Computed values

DFT-r2SCAN gives Nb3Mo2Fe in Cmmm a first-neighbor distance r(Nb–Fe) of 2.74 angstrom and a first-neighbor distance r(Nb–Mo) of 2.75 angstrom.
r²SCAN+rVV10 gives Sr6Te3SeS2 in C2/m a m*$_{DOS}$ (electrons) of 0.97 m0, a N$_c$ at 300 K of 2.4e+19 per cm³, an energy difference between the first and second conduction bands of 0.52 eV, a hole effective mass m$_h$* of 0.72 m0, a density of states effective mass of holes of 1.2 m0 and an effective density of states in the valence band at 300 K of 3.2e+19 per cm³.
r²SCAN+rVV10 gives the (11-1) surface of Hf3ZrO8 in P1 a specific surface energy of 1.67 J/m2.
G0W0@r²SCAN (with r²SCAN's spin-orbit coupling added) gives HfO2 in P42/nmc a calculated G0W0+SOC direct band gap of 6.85 eV and a calculated ΔE$_g$ (direct minus fundamental, SOC-corrected G0W0) of 0.08 eV.
rev-vdW-DF2 gives Pt5Se9Te in Cm (-3.6% uniaxial strain along [001], other dimensions held) a calculated E$_{gap}$ of 0.00 eV.
DFT-r2SCAN predicts that CuFeO(AsO4) in C2/c has a theoretical density of 4.96 g/cm3, an energy relative to the most stable decomposition products of 36 meV per atom and an E$_{coh}$ of 4.47 eV/atom.
r²SCAN+rVV10 gives Ba$_2$MnTe$_3$ in Pnma a volume per atom of 36.3 Å³/atom. Experiment gives Ba2MnTe3 (Pnma) a volume of 36.36 Å³/atom (diffraction).
DFT-r2SCAN predicts that PRh$_{12}$Sc$_4$ in Im-3m has a G-modulus of 71.4 GPa, an elastic modulus of 192 GPa, a Poisson's ratio σ of 0.34, a theoretical density of 9.44 g/cm3, a bulk modulus (K) of 204 GPa and a universal elastic anisotropy index of 0.08.